According to DFT-r2SCAN, orthorhombic In3GeO6 [Cmc21] (at 300 K) has a median MFP of heat-carrying phonons of 30 nm, a median velocity of the phonons responsible for heat conduction of 2.5 km s⁻¹ and a median lifetime of heat-carrying phonons of 9.9 ps.
At the DFT-r2SCAN level, tetragonal NbRuRhSn [I-4m2] shows a density of states at the Fermi level with spin-orbit coupling of 0.35 per eV per atom.
At the DFT-r2SCAN level, AlB2-type NbB2 [P6/mmm] (spin-orbit: if heavy) shows a r2SCAN resistivity of a square wire of width 8 nm at room temperature, including any spin-orbit correction of 17.4 μΩ cm.
At the r2SCAN+rVV10 level, BaPb2Se3 [Immm] shows a m_h* (∥ b) of 0.24 m_e, a hole effective mass along the a axis of 0.53 m_e and a hole effective mass along the c axis of 0.56 m_e.
At the DFT-r2SCAN level, hexagonal CaPd6Ge4 [P-6m2] shows an electron occupation of the 4d subshell per palladium atom of 9.3, a palladium 4d band centre (filled states only, Fermi level at zero) of -3.75 eV, an electron occupation of the 4s subshell per germanium atom of 1.5, a germanium 4s band centre (filled states only, Fermi level at zero) of -9.26 eV, an electron occupation of the 4p subshell per germanium atom of 2.9 and a germanium 4p band centre (filled states only, Fermi level at zero) of -3.96 eV.
At the DFT-r2SCAN level, InAl4S7 [Pmn21] (at 300 K) shows a third-order force as a percentage of the second-order force for classical thermal displacements of 18, a four-phonon percentage of the total scattering rate of heat-carrying phonons of 12 and a percentage of lattice thermal conductivity from wave-like tunnelling of 5.
At the DFT-r2SCAN level, tetragonal Ca2ZnN2 [I4/mmm] shows an enthalpy of formation of -0.87 eV per atom. When it is measured, the formation enthalpy is -379 kJ/mol (298 K, calorimetry).
According to DFT-r2SCAN, the (001) surface of Ba2SrPt [Pnna] (ending in half a plane of Sr over Pt) has a scalar surface stress ½ Tr f (positive if tensile) of 0.0 N/m.
At the r2SCAN+U level, triclinic BaSn2VF8 [P-1] shows a root-mean-square displacement of Ba along one axis at 0 K of 0.043 Å, a root-mean-square displacement of Sn along one axis at 0 K of 0.041 Å, a root-mean-square displacement of V along one axis at 0 K of 0.044 Å and a root-mean-square displacement of F along one axis at 0 K of 0.070 Å.
According to DFT-r2SCAN, monoclinic La3Fe2C6 [P21/m] has an enthalpy of formation of -0.22 eV per atom.
According to r2SCAN+SOC, p-type carriers in trigonal SrCaMgF6 [P-31c] (remark: The holes are so heavy that they may hop rather than move in bands, which the calculation assumes) has a S at carrier concentration 1e+18 cm⁻³ and T = 300 K of 868 μV K⁻¹, a S at carrier concentration 1e+19 cm⁻³ and T = 300 K of 670 μV K⁻¹, a S at carrier concentration 1e+20 cm⁻³ and T = 300 K of 472 μV K⁻¹ and a S at carrier concentration 1e+21 cm⁻³ and T = 300 K of 273 μV K⁻¹.
At the DFT-r2SCAN level, SrCaYBiO6 [P-1] shows a shear modulus of 68.5 GPa, a Young's modulus E of 175 GPa, a ν of 0.28, a ρ_calc of 6.04 g cm⁻³, an inverse volume compressibility of 131 GPa and an A_U of 0.11.
At the DFT-r2SCAN level, orthorhombic Ba3Ag3In [Cmcm] shows an unscreened plasma frequency of 2.23 eV, a √⟨v_F²⟩ of 2.99 ×10⁵ m/s, a ρ_0λ product of 32.1 ×10⁻¹⁶ Ω m², a smallest intraband plasma frequency of 1.72 eV, a largest principal value of ω_p of 2.74 eV and a resistivity scaling figure of merit ρλ for the best axis of 22.2 ×10⁻¹⁶ Ω m².
At the DFT-r2SCAN level, cubic HfFeRuGe [F-43m] (at 600 K) shows a third-order force as a percentage of the second-order force for classical thermal displacements of 14, a four-phonon percentage of the total scattering rate of heat-carrying phonons of 10 and a percentage of lattice thermal conductivity from wave-like tunnelling of 2.
At the PET-OMat-S (machine-learned potential) level, rhombohedral Y3Sc3Zn2N2 [R-3m] shows an enthalpy of formation of -0.89 eV per atom.
At the DFT-r2SCAN level, cubic Y2CuZn [Fm-3m] shows a L* (CIELAB colour) of 72, an a* of 0.00, a b* value of 7 and a chroma (C*_ab) of 7.
According to DFT-r2SCAN, tetragonal TiCu2Zn3 [P4/mmm] has a volume-normalised absorption cross-section of a small spherical particle in water over 400–700 nm of 19 μm²/μm³ and a volume-normalised absorption cross-section of a small spherical particle in water over 700–1350 nm of 4.9 μm²/μm³.
According to r2SCAN+U, monoclinic MgMo2O4 [Cm] has a relative change in magnetic moment per unit volumetric strain, (dM/M)/(dV/V) of 0.55 and an inverse volume compressibility of 118 GPa.
At the DFT-r2SCAN level, the TaIr–AlGaSb2(001) interface shows a γ_int of 1.18 J/m2.
At the DFT-r2SCAN level, tetragonal Hf4Mo [I4/m] shows a lowest ω_opt(Γ) (< 0 if imaginary) of 43.40 cm-1.
At the r2SCAN+SOC level, free carriers (electrons) in monoclinic Tc2P3 [C2/m] (remark: The undoped crystal's own electrons and holes change the coefficient by 10 μV/K or more up to 10²¹ per cm³ at 300 K, up to 10²¹ at 600 K and up to 10²¹ at 900 K, and the second set's often at heavier doping and lower temperature too. Those values, of which some even have their sign reversed, hang on the overlap, and on giving electrons and holes the same relaxation time. r2SCAN can close a real gap. HSE06 gives these bands no gap) shows a S at carrier concentration 1e+18 cm⁻³ and T = 300 K of 7 μV K⁻¹, a S at carrier concentration 1e+19 cm⁻³ and T = 300 K of 7 μV K⁻¹, a S at carrier concentration 1e+20 cm⁻³ and T = 300 K of 7 μV K⁻¹ and a S at carrier concentration 1e+21 cm⁻³ and T = 300 K of 1 μV K⁻¹.
According to DFT-r2SCAN, RbCoCrF6 [P312] has a mean atomic volume of 16.3 Å^3/atom.
At the DFT-r2SCAN level, tetragonal ordered Hf0.5Ti2.5Ru2 [P4/mmm] shows a shear modulus of 97.9 GPa, a Young's modulus E of 250 GPa, a ν of 0.28, a ρ_calc of 8.88 g cm⁻³, an inverse volume compressibility of 186 GPa and an A_U of 0.27.
According to r2SCAN+rVV10, Pm-3m PdCu3(111) on Pm-3m PrHg(111) has a W_sep of 2.51 J/m2, a shortest distance across the interface of 2.62 Å and a contact potential difference of 1.16 eV.
At the r2SCAN+rVV10 shifted to the HSE06 gap level, monoclinic C6H16F4N2Si [P21] shows a photon energy at which the direct absorption coefficient reaches 1 μm⁻¹ of 8.55 eV, a calculated energy difference ΔE (absorption onset minus band gap) of 0.30 eV, a photon energy at which the direct absorption coefficient reaches 10 μm⁻¹ of 8.97 eV, a direct optical absorption coefficient α at λ = 589 nm of 0.00 per μm and an ideal solar cell efficiency for a 0.5 μm thick absorber with direct absorption only of 0.0 %.
According to HSE06+BSE, orthorhombic Sr2Al2O5 [Immm] has a lowest direct exciton binding energy of 1.000 eV and a n(589 nm) with excitonic effects of 1.722.
According to DFT-HSE06, cubic TiRh3 [Pm-3m] has a lowest ω_opt(Γ) (< 0 if imaginary) of 169.8 cm-1.
According to r2SCAN+rVV10, an Y5Si3(10-10)/Cu(110) junction, coincidence cell 2 has a W_sep of 3.06 J/m2, a shortest distance across the interface of 2.55 Å and a contact potential difference of -1.52 eV.
According to HSE06+SOC, free carriers (electrons) in orthorhombic tin(II) sulfide [Cmcm] has a peak thermoelectric power factor per relaxation time at 600 K for a thermopower magnitude of 100 μV/K or more of 18 ×10¹⁰ W/(m K² s) and a peak thermoelectric power factor per relaxation time at 900 K for a thermopower magnitude of 100 μV/K or more of 44 ×10¹⁰ W/(m K² s).
According to DFT-r2SCAN, tetragonal Ba3In2O6 [I4/mmm] (remark: without LO-TO splitting) has a top zone-centre optical mode of 566 cm-1.
According to DFT-r2SCAN, cubic Ti4Cu2O [Fd-3m] has a shear modulus of 88 GPa and a Young's modulus E of 224 GPa.
According to r2SCAN+rVV10 with HSE06 band edges, AgScO2(01-12) on tetragonal GeO2(100) has a VBO (AgScO2 − GeO2) of 2.40 eV and a CBO (AgScO2 − GeO2) of 2.17 eV.